Simulation summary

Q: What does PET-OMAD-S (machine-learned potential) give for NaBeSb (P-6m2)?
A: The volume is 23.0 Å³/atom.
As measured, NaBeSb (P63/mmc) has a volume of 23.10 Å³/atom (diffraction).

Task: estimate the r2SCAN+U result for monoclinic BaMn2Ru4O11 (Cc) (remark: the magnetic order is undecided).
Answer: largest atomic moment 3.86 μB, magnetisation 0.00 T and lead of parallel spins over the best other order -51 meV per magnetic atom

Q: What does r2SCAN give for tetragonal Ni2GaAl3 (P-4m2)?
A: The absorption of a small sphere in water (400 to 700 nm) is 23 μm²/μm³ and the absorption of a small sphere in water (700 to 1350 nm) is 1.9 μm²/μm³.

Q: What does r2SCAN give for trigonal CaCo2O6 (P-31m) (remark: without LO-TO splitting)?
A: The highest zone-center phonon frequency is 685 cm-1.

Task: estimate the PET-OMat-S (machine-learned potential) result for trigonal AuNiIn2 (P3m1) (remark: without LO-TO splitting).
Answer: highest zone-center phonon frequency 209 cm-1

Q: What does r2SCAN give for orthorhombic Lu3B5O12 (Pmna)?
A: The hole mass (along c) is 3.4 m_e, the hole mass (along a) is 17 m_e and the hole mass (along b) is 20 m_e.

Q: What does r2SCAN give for tetragonal La2Cu4Ge3Si (P-4m2)?
A: The formation energy is -0.56 eV/atom.

Task: estimate the r2SCAN result for orthorhombic Rh2Ni3 (Immm) (under biaxial strain of -1.5% in the (100) plane).
Answer: lowest optical phonon at the zone centre (negative if imaginary) 108.6 cm⁻¹